Measurements on Tm3Fe5O12 (garnet, Ia-3d, 160 atoms per cell) yield a cell volume V of 1885 Å³.
By experiment, one obtains for Ce5Si4 (Zr5Si4 type, P41212, 36 atoms per cell) a cell volume V of 945.8 Å³.
By experiment, one obtains for SbCl5 (P63/mmc, 12 atoms per cell, diffraction) a cell volume V of 389.2 Å³.
Measurements on Na3YCl6 (R-3, hexagonal axes, 30 atoms per cell, diffraction structure refinement) yield a cell volume V of 786.8 Å³.
By experiment, one obtains for CrTe (hexagonal pyrrhotite structure, P63/mmc, Z = 2) a cell volume V of 85.77 Å³.
By experiment, one obtains for Ag2CrO4 (Pnma, Z = 4, powder X-ray diffraction) a cell volume V of 390.9 Å³.
By experiment, one obtains for CeVO4 (I41/amd, Z = 4, diffraction) a cell volume V of 353.5 Å³.
By experiment, one obtains for Lu3Ge3Ir2 (Cmcm, 32 atoms per cell, diffraction) a cell volume V of 608 Å³.